Calculated properties

1. TcMnAs (Ama2): r2SCAN net magnetic moment μ 1.3 μ_B/atom
2. Cs$_8$Ta$_7$SbF$_{48}$ (R$\bar{3}$): r2SCAN (remark: without LO-TO splitting) highest-frequency Γ mode without LO–TO splitting 686 cm^-1
3. Pb$_2$Fe$_2$O$_5$ (I4/mmm): r2SCAN+U largest site-resolved magnetic moment 3.65 μ_B, net magnetization 0.00 T, energy by which FM order is favored over the best competing order -280 meV per magnetic atom
4. CHPO (Pmn2$_1$): r2SCAN ΔH$_f$ -0.7 eV per atom
5. Rb$_2$FeCrF$_6$ (I4/mmm): r2SCAN+U largest site-resolved magnetic moment 3.40 μ_B, net magnetization 0.00 T, energy by which FM order is favored over the best competing order -13 meV per magnetic atom
6. Rb3(OH)3·2H2O (Pm): HSE06 theoretical direct gap E$_g$^dir 5.58 eV
7. Hf$_2$CO (P$\bar{3}$m1): PBEsol theoretical electronic band gap 0.0 eV
8. La$_5$MgPdSi$_3$ (Imm2): r2SCAN ΔH$_f$ -0.7 eV per atom
9. CsBiO$_3$ (P$\bar{3}$1c): r2SCAN density 6.37 g/cm^3, energy above the convex hull of competing phases -42 meV/atom, atomisation energy per atom 3.54 eV per atom
10. WMo$_2$ (I4/mmm): PBEsol electrical resistivity at 300 K 6 μΩ cm
11. LiHgSbS3 (Cc): HSE06 theoretical electronic band gap 2.2 eV
12. 3R-WS$_2$, isolated sheet, thickness 1 layer: HSE06@PBE theoretical electronic band gap 2.5 eV; vs measured: WS2 (R3m): optical gap = 2.02 eV (film, 1 layer, photoluminescence band centre)